Mo3Ru3Ga2 intermetallic (R3m), (0001) biaxial strain, ε = +1% / r2SCAN / density of states within about 0.2 eV of the Fermi energy: 0.339 states/eV per atom / strain-induced change in total energy: 3.743 meV atom⁻¹ / ⟨σ_∥⟩ (tension positive): 4.121 GPa
AgCu2AsSe4 (I-42m), with the lattice vectors of AgCu2SbSe4 / r2SCAN+D4 / density of states within about 0.2 eV of the Fermi energy: 0.136 states/eV per atom
Cs2RbWBr6 (Fm-3m) / PBEsol / density of states within about 0.2 eV of the Fermi energy: 1.306 states/eV per atom / C11: 44.26 GPa / C12: 3.40 GPa / C44: -0.38 GPa
In5N2AsSb2 (R3m) / PBEsol / density of states within about 0.2 eV of the Fermi energy: 0.200 states/eV per atom
BaLaCd2Sn2 intermetallic (P-3m1), with the lattice vectors of BaLaAu2Sn2 / r2SCAN / density of states within about 0.2 eV of the Fermi energy: 0.452 states/eV per atom / free-carrier plasma energy averaged over all directions: 2.728 eV / ab-plane unscreened plasma frequency: 3.224 eV / unscreened plasma frequency along c: 1.240 eV / direction-averaged ρλ: 29.60 10⁻¹⁶ Ω m² / basal-plane ρλ: 21.91 10⁻¹⁶ Ω m²
lead germanide PbGe3 (P-4m2), (110) biaxial strain, ε = +0.5% / HSE06 / density of states within about 0.2 eV of the Fermi energy: 0.043 states/eV per atom
AgNiIn2 intermetallic (P3m1) / PBEsol (remark: doubtful: the k-mesh, or the interpolation on it, may be too coarse) / density of states within about 0.2 eV of the Fermi energy: 0.521 states/eV per atom / avg. Fermi velocity v_F: 5.604 10⁵ m/s
PrTiGe (P4/nmm), +2.4% biaxial strain in the (100) plane, other dimensions held / r2SCAN (remark: doubtful) / density of states within about 0.2 eV of the Fermi energy: 1.173 states/eV per atom / spin polarization near E_F: 26.77 %
chromium silicide Cr3Si (Pm-3n) / v2-sregTM / density of states within about 0.2 eV of the Fermi energy: 0.686 states/eV per atom
yttrium niobium iron germanide Y2Nb3FeGe4 (C222), with the lattice vectors of Y2TaNb3Ge4 / r2SCAN / density of states within about 0.2 eV of the Fermi energy: 0.387 states/eV per atom / spin polarization near E_F: 31.31 % / largest local magnetic moment (spin contribution): 2.879 μB
ZrNbAs (I4/mmm) / HISS / density of states within about 0.2 eV of the Fermi energy: 0.464 states/eV per atom
titanium tin tantalum selenide TiSnTaSe6 (P3m1) / optB88-vdW / density of states within about 0.2 eV of the Fermi energy: 0.341 states/eV per atom
strontium copper manganese germanide SrCuMnGe2 (I-4m2), uniaxially strained by +3% along [001] / HSE06 / density of states within about 0.2 eV of the Fermi energy: 0.238 states/eV per atom / spin polarization near E_F: 17.26 % / largest local magnetic moment (spin contribution): 4.296 μB
CoCN2 (P63/mmc) / rMS-RPBEl / density of states within about 0.2 eV of the Fermi energy: 0.352 states/eV per atom
ScCo2Sn (Fm-3m) / LDA (VWN) / density of states within about 0.2 eV of the Fermi energy: 0.467 states/eV per atom / avg. Fermi velocity v_F: 3.573 10⁵ m/s / spin polarization near E_F: 56.50 % / largest local magnetic moment (spin contribution): 0.604 μB; vs measured: ordered moment = 0.55 μB (for Co, magnetization at 5 K)
Ca2N2S (C2/c), +0.8% uniaxial strain along [010] / r2SCAN / density of states within about 0.2 eV of the Fermi energy: 0.480 states/eV per atom / strain-induced change in total energy: 0.257 meV atom⁻¹ / tension-positive uniaxial stress: 0.533 GPa
Hf2ZrS4Te2 (P3m1) / vdW-DF-C09 / density of states within about 0.2 eV of the Fermi energy: 0.247 states/eV per atom
yttrium silver gold telluride Y2AgAuTe (P-6m2), 3 GPa / PBEsol / density of states within about 0.2 eV of the Fermi energy: 0.996 states/eV per atom
Fe5RuPd4 intermetallic (Cmmm), (100) biaxial strain, ε = -2% / r2SCAN / density of states within about 0.2 eV of the Fermi energy: 0.794 states/eV per atom / spin polarization near E_F: -24.89 % / largest local magnetic moment (spin contribution): 3.153 μB
Pt2Cu, (0001) film, about 13 Å thick, with Au for the outermost Pt / HSE06 / density of states within about 0.2 eV of the Fermi energy: 0.309 states/eV per atom
MgCu4Zn (F-43m) / LDA / density of states within about 0.2 eV of the Fermi energy: 0.391 states/eV per atom
calcium silver silicide CaAg2Si2 (I4/mmm), (100) biaxial strain, ε = +1.2% / HSE06 / density of states within about 0.2 eV of the Fermi energy: 0.247 states/eV per atom / strain-induced change in total energy: 2.946 meV atom⁻¹ / ⟨σ_∥⟩ (tension positive): 1.895 GPa
MnCoZn4 intermetallic (Immm) / r2SCAN / density of states within about 0.2 eV of the Fermi energy: 0.343 states/eV per atom / spin polarization near E_F: -32.56 % / largest local magnetic moment (spin contribution): 3.825 μB
V3Mo2 intermetallic (R-3m), 12 GPa / r2SCAN / density of states within about 0.2 eV of the Fermi energy: 0.758 states/eV per atom